We ran r2SCAN on CaPt3Al5 (Cmcm) and found that its D(EF) is 0.35 per eV per atom.
We ran HSE06 on chalcopyrite MgGeP2 and found that its computed Eg^dir is 2.10 eV and its computed band gap in the presence of spin-orbit coupling is 2.10 eV. Measurements on MgGeP2 (sphalerite, F-43m) find a band gap of 2.0 eV.
We ran r²SCAN+D3(BJ)-ATM on TiMo7 (P4/mmm) and found that its volume is 15.5 Å3/atom.
When scheelite VEuO4 is calculated with r2SCAN, the incompressibility is 138 GPa. In experiments on VEuO4 (I41/a), the bulk modulus is 135 GPa (powder, high-pressure XRD in methanol-ethanol-water).
We ran r2SCAN on LaCa2SbO6 (Pc, No. 7) and found that its clamped-ion dielectric permittivity ε(∞) is 3.80, its ionic part of the relative permittivity is 14.4, its refractive index n is 1.95, its n_max − n_min is 0.028, its electronic zero-frequency reflectivity R(0) is 0.104 and its electronic polarizability is 15.7 Å³ per formula unit.
When Sc3O2Se2 (C2/m, No. 12) is calculated with r2SCAN, the oxygen electric field gradient (Vzz) is -0.75 ×10²¹ V/m², the asymmetry parameter of the electric field gradient at O is 0.56, the modulus of the oxygen nuclear quadrupole coupling e²Qq/h is 0.464 MHz, the maximum oxygen nuclear quadrupole resonance (NQR) frequency is 0.132 MHz, the selenium electric field gradient (Vzz) is 3.36 ×10²¹ V/m² and the asymmetry parameter of the electric field gradient at Se is 0.22.
We ran r²SCAN+rVV10 on C15H11IO4 (P-1, No. 2) and found that its energy separation ΔE to the next valence band is 0.16 eV.
When PbO2 (Pnnm, No. 58) (at 3 GPa) is calculated with r2SCAN, the volume is 13.9 Å3/atom. When PbO2 (P42/mnm) at ambient pressure is measured, the volume is 13.87 Å³/atom (diffraction).
When Sc2P3N7 (P-421m) is calculated with HSE06, the computed Eg^dir is 4.66 eV and the computed band gap in the presence of spin-orbit coupling is 4.19 eV.
When hexagonal GeSb2Te4 (R-3m, No. 166) is calculated with r²SCAN+rVV10, the rigidity modulus is 24.2 GPa, the Young's modulus is 58.5 GPa, the transverse contraction ratio is 0.21, the mass per unit volume is 6.33 g/cm³, the bulk modulus is 31.2 GPa and the universal elastic anisotropy (AU) is 1.5. Measurements on it find a density of 6.467 g/cm³ (stable, layered, calculated from lattice parameters).
When PdRbTe (C2/m, No. 12) is calculated with HSE06, the computed electronic band gap is 0.00 eV.
When ordered Mg0.2Cd0.8Te (I-4, No. 82) is calculated with PBEsol (remark: doubtful), the average high-frequency dielectric constant is 8.008 and the long-wavelength index of refraction (isotropic average) is 2.830.